Simulation summary

When monoclinic WNiO<sub>4</sub> ((100) biaxial strain, ε = -3%) is calculated with vdW-DF2 (remark: not the ground state), the largest local magnetic moment (spin contribution) is 1.564 μB, the E(ε) − E(0) is 17.05 meV atom⁻¹ and the average in-plane stress (σ<sub>xx</sub> + σ<sub>yy</sub>)/2 (tensile > 0) is -7.828 GPa. Experimentally, WNiO4 (P2/c) has an ordered moment of 2.25 μB (for Ni, by neutron diffraction, on a single crystal).
We ran LDA+U on NiPbC<sub>2</sub>O<sub>6</sub> in R-3m and found that its largest local magnetic moment (spin contribution) is 1.806 μB.
We ran LDA on CrLiTe<sub>2</sub> in P-3m1 (120° spin spiral) and found that its largest local magnetic moment (spin contribution) is 2.996 μB and its E − E(FM start) is -1.772 meV per Cr atom. When CrLiTe2 (P-3m1) is measured, the ordered moment is 3.09 μB (for Cr, 1.8 K, neutron powder diffraction).
We ran HSE06 on MnBr3 in R-3 (spins alternating (10-10) planes) and found that its largest local magnetic moment (spin contribution) is 4.012 μB.
We ran HSE06 on the NbVO<sub>4</sub> (001) surface in I4<sub>1</sub>/a (5.1-Å-thick slab) and found that its largest local magnetic moment (spin contribution) is 1.559 μB.
When GaCoMo<sub>4</sub>Se<sub>5</sub>S<sub>3</sub> in Cm is calculated with HSE06, the largest local magnetic moment (spin contribution) is 1.677 μB.
We ran PBEsol on VCr<sub>2</sub>CdO<sub>6</sub> in R3 (12% unlike-species pairs, R3 ordering) and found that its largest local magnetic moment (spin contribution) is 2.495 μB and its ΔE relative to the R3 ordered structure (100% unlike pairs) is 1.994 meV atom⁻¹.
We ran LDA (VWN) on TmCsS<sub>2</sub> in R-3m ((0001)-plane biaxial strain: +2%, cell clamped out of plane) and found that its largest local magnetic moment (spin contribution) is 1.618 μB.
When Mg2ZnNiO4 in Cmmm is calculated with PBEsol+U (remark: not the ground state), the largest local magnetic moment (spin contribution) is 1.723 μB and the energy of mixing ΔE<sub>mix</sub> (reference states: Mg<sub>3</sub>NiO<sub>4</sub> and Zn<sub>3</sub>NiO<sub>4</sub>, both in space group Cmmm) is -7.036 meV atom⁻¹.
We ran r2SCAN on a (110) film of Co2Pt2NiAl (about 8 Å thick, with B for the outermost Al) and found that its largest local magnetic moment (spin contribution) is 2.236 μB.
We ran r2SCAN on ZnVCaF<sub>6</sub> in P312 (lattice fixed to that of SrVZnF<sub>6</sub>) and found that its largest local magnetic moment (spin contribution) is 2.463 μB.
When LiNi2IO6 in R3 is calculated with r²SCAN+rVV10, the largest local magnetic moment (spin contribution) is 1.646 μB.
When CuSr<sub>2</sub>N<sub>2</sub>O<sub>8</sub> in C2/m is calculated with LDA, the largest local magnetic moment (spin contribution) is 0.000 μB.
We ran LDA+U on monoclinic NiNaO<sub>2</sub> ((001)-plane biaxial strain: +1.5%, cell clamped out of plane) and found that its largest local magnetic moment (spin contribution) is 1.094 μB. In the lab, unstrained NiNaO2 (monoclinic Jahn-Teller distorted layered structure, C2/m) shows an ordered moment of 1 μB (powder, for Ni, neutron diffraction).
We ran r2SCAN on PbMn2F6 in P-31m and found that its largest local magnetic moment (spin contribution) is 4.608 μB.
We ran r2SCAN on the (11-20) surface of KCrS2 in P-3m1 (7.2 Å film) and found that its largest local magnetic moment (spin contribution) is 3.144 μB.
We ran PBEsol on Ce2O2S in P-3m1 (+3% biaxial strain in the (0001) plane, other dimensions held) and found that its largest local magnetic moment (spin contribution) is 0.811 μB, its E(ε) − E(0) is 24.44 meV atom⁻¹ and its average in-plane stress (σ<sub>xx</sub> + σ<sub>yy</sub>)/2 (tensile > 0) is 6.780 GPa.
When ZnMnBaSe<sub>3</sub> in Cmcm is calculated with PBEsol (remark: not the ground state), the largest local magnetic moment (spin contribution) is 4.428 μB.
We ran HSE06 on MnI<sub>4</sub> in P-1 and found that its largest local magnetic moment (spin contribution) is 4.025 μB.
We ran PBEsol on Ag<sub>2</sub>Mn<sub>2</sub>AsS<sub>6</sub> in C2 (remark: doubtful: the cells may differ in a second way, such as a distortion that only some of them made, so their differences needn't come from the stated change) and found that its largest local magnetic moment (spin contribution) is 2.586 μB and its ΔE relative to the C2/m ordered structure (67% unlike pairs) is -14.12 meV atom⁻¹.
We ran DD-RSH-CAM on TlNiInF6 in P312 and found that its largest local magnetic moment (spin contribution) is 1.869 μB.
When MnGa2Se4 in I-4 is calculated with r²SCANh, the largest local magnetic moment (spin contribution) is 4.437 μB. Measurements on it find an ordered moment of 4.8 μB (for Mn, neutron powder diffraction at 4.2 and 3 K).
When SnMn<sub>2</sub>Li<sub>2</sub>O<sub>6</sub> in Cmce is calculated with r2SCAN, the largest local magnetic moment (spin contribution) is 3.710 μB.
We ran PBEsol on NaTbSe2 in R-3m and found that its largest local magnetic moment (spin contribution) is 5.758 μB.
When CrAsSe in Pca2<sub>1</sub> is calculated with TASK, the largest local magnetic moment (spin contribution) is 3.432 μB.
We ran TASK on a substitutional bismuth impurity at the tin site in SnCa<sub>2</sub>O<sub>4</sub> in Imma (substituted fraction x = 1/4) and found that its largest local magnetic moment (spin contribution) is 0.173 μB.
When CoCu<sub>2</sub>SiO<sub>5</sub> in C2/m is calculated with HSE06 (remark: doubtful), the largest local magnetic moment (spin contribution) is 2.710 μB.
We ran PBEsol on IrSr<sub>2</sub>O<sub>4</sub> in P4/mmm and found that its largest local magnetic moment (spin contribution) is 1.508 μB. In the lab, IrSr2O4 (tetragonal layered perovskite, I41/acd) shows an ordered moment of 0.36 μB (single crystal, for Ir, single-crystal neutron scattering).
We ran HSE12s on Mn<sub>3</sub>RuS<sub>6</sub> in R-3 (remark: not the ground state) and found that its largest local magnetic moment (spin contribution) is 4.325 μB.
When MoCs<sub>2</sub>OBr<sub>5</sub> in I4mm ((001) biaxial strain, ε = -3%) is calculated with r2SCAN, the largest local magnetic moment (spin contribution) is 0.472 μB, the E(ε) − E(0) is 3.646 meV atom⁻¹ and the average in-plane stress (σ<sub>xx</sub> + σ<sub>yy</sub>)/2 (tensile > 0) is -0.614 GPa.
When rhombohedral NdOF in R-3m is calculated with LDA (VWN), the largest local magnetic moment (spin contribution) is 2.988 μB.
We ran PBEsol on a neutral vacancy on the oxygen sublattice (site 1 of 2) in Mo<sub>2</sub>TlO<sub>2</sub>Cl<sub>7</sub> in P-1 (24-site supercell) (remark: doubtful: the result may have an error that comes from the set-up or the analysis) and found that its largest local magnetic moment (spin contribution) is 1.983 μB.